According to r2SCAN+rVV10, Ti2PS10 (P2_12_12, No. 18) has a nearest-neighbour P–S distance of 2.00 Å, a closest S–S contact distance of 2.04 Å and a nearest-neighbour Ti–S distance of 2.44 Å.

According to r²SCAN, BaTb2O4 (Pnma) has an elastic shear modulus of 62.5 GPa, an E-modulus of 161 GPa, a negative ratio of transverse to axial strain of 0.28, a ρ of 7.81 g/cm3, a K of 123 GPa and a universal elastic anisotropy index of 0.11.

According to r2SCAN+rVV10, AlY2Sb (Amm2, No. 38) has a λ at the reflectance dip of 570 nm and a reflectance at the local minimum of the reflection spectrum of 37 %.

At the r²SCAN level, IrPtSn2 (P-3m1) shows a computed bandgap energy of 0.00 eV.

At the r2SCAN+rVV10 level, Li2AgBiBr6 (C2) shows an effective mass of holes at an angle of 8° to [101] of 1.9 m_0, an effective mass of holes in the b direction of 2.1 m_0 and an effective mass of holes at an angle of 8° to [10−1] of 5.3 m_0.

At the r²SCAN level, LaPO4 (I41/amd) shows a per-atom electron population of the occupied O(2p) states of 4.9 and an occupied O 2p band centre relative to the VBM of -2.33 eV.

At the PBEsol level, AgAuHf2 (Pmma, No. 51) shows a DOS near EF (about ±0.2 eV) of 0.503 states/eV per atom.

According to r2SCAN+rVV10, α-W(110)/cubic HfO2(111) (remark: this method failed a lab check: work of separation) has an interfacial work of separation of 1.60 J/m2.

According to r²SCAN, Y12Co6Te (Im-3) has an average Bader volume of Y of 20.4 Å^3, an average Bader volume of Co of 26.5 Å^3 and an average Bader volume of Te of 45.5 Å^3.

According to r²SCAN, the 99Ru Mössbauer resonance in TiRu2Si (P4/mmm, No. 123) has a Ru isomer shift δ (vs. Ru metal) of -0.31 mm/s, a quadrupole coupling eQV_zz at the Ru site of -0.27 mm/s, a Vzz(Ru) of -3.48 ×10²¹ V/m² and an EFG asymmetry parameter η at the Ru site of 0.54.

At the r²SCAN level, Ba2Ge2Bi (P2_1/m, No. 11) shows a volume of 37.9 A^3/atom.

According to r²SCAN, a Ti2Hf2C3(001) slab (C2/m, No. 12) (top layer Ti, then C) has an outward relaxation of surface Ti atoms relative to the slab center of -0.12 Å.

According to r2SCAN+rVV10, Li2PbCeBr8 (P-1) has an average Bader volume of Li of 4.0 Å^3, an average Bader volume of Pb of 25.3 Å^3, an average Bader volume of Ce of 18.8 Å^3 and an average Bader volume of Br of 40.5 Å^3.

At the r²SCAN level, Cu3Zn3Ga (Cmmm) shows an ωp of 7.61 eV, an rms band velocity at the Fermi level of 10.8 ×10⁵ m/s, a ρλ of 9.60 ×10⁻¹⁶ Ω m², a min. plasma freq. of 7.45 eV, a highest plasma frequency ωp in any direction of 7.85 eV and a ρ0λ along the best axis of 9.10 ×10⁻¹⁶ Ω m².

According to r2SCAN+rVV10, InZnBa3 (Cmcm, No. 63) has a CIE L* of 82, a CIELAB a* (+ red, − green) of -6, a color parameter b* of 1 and a CIELAB chroma C* of 6.

At the r2SCAN+U level, MnTi3Sb2(PO4)6 (P1) shows an energy above the convex hull of 75 meV/atom, a ρ of 3.45 g/cm3 and a heat of formation with spin-orbit effects included of -2.509 eV per atom.

According to HSE06, a Li_{Ca} center in calcium scandium oxide (CaSc2O4) (Fd-3m, No. 227) has a (1+/0) CTL above the VBM of 0.60 eV, a (1+/0) CTL below the CBM of 4.97 eV, a (0/1−) CTL above the VBM of 0.77 eV and a (0/1−) CTL below the CBM of 4.80 eV.

According to r2SCAN+rVV10, Sn2CdBeAs4 (I-4, No. 82) (at T = 600 K) has a median mean free path of heat-carrying phonons of 85 nm, a median vg of heat-carrying phonons of 2.0 km s⁻¹ and a median τph (heat carriers) of 34 ps.

According to r2SCAN+rVV10, Y3LaSe4 (Pm-3m, No. 221) has a mean interband ε″ (800–2500 nm) of 2.7.

According to r2SCAN+rVV10, Cu2ZnGeTe4 (I-42m) has a formation energy per atom of -0.20 eV per atom.

According to SevenNet-0 (machine-learned potential), a Ta_{Hf} center (13-fold site) in Pd4Hf3Ge2Si2 (C2/m, No. 12) (1/9 substitution) has a ΔE_sub of 1.13 eV.

At the r²SCAN level, LiCu3TiTe4 (P-43m) shows an a-axis lattice constant of 6.087 Å, a ρ of 5.565 g/cm3, an average nearest-neighbour interatomic distance of 2.614 Å, a smallest first-neighbour distance of copper of 2.623 Å and a maximum first-shell Cu–neighbour separation r_max of 2.623 Å. As measured, LiCu3TiTe4 (P-43m) has a = 5.983 Å (single crystal, 293 K, single-crystal X-ray diffraction).

At the r²SCAN level, Ir3Th7 (P6_3mc, No. 186) shows an imaginary part of the interband dielectric function at 0.5 eV of 166, an imaginary part of the interband dielectric function at 0.75 eV of 107, an imaginary part of the interband dielectric function at 1 eV of 71, an imaginary part of the interband dielectric function at 1.25 eV of 46, an imaginary part of the interband dielectric function at 1.5 eV of 36 and an imaginary part of the interband dielectric function at 2 eV of 22.

According to HSE06, Ag2B2Te3Se (C2, No. 5) has a ρ of 6.368 g/cm3, an average nearest-neighbour interatomic distance of 2.313 Å, an a-axis lattice constant of 11.42 Å, a lattice parameter b of 6.135 Å, a c of 5.950 Å and an interaxial angle β in the conventional cell of 119.0 deg.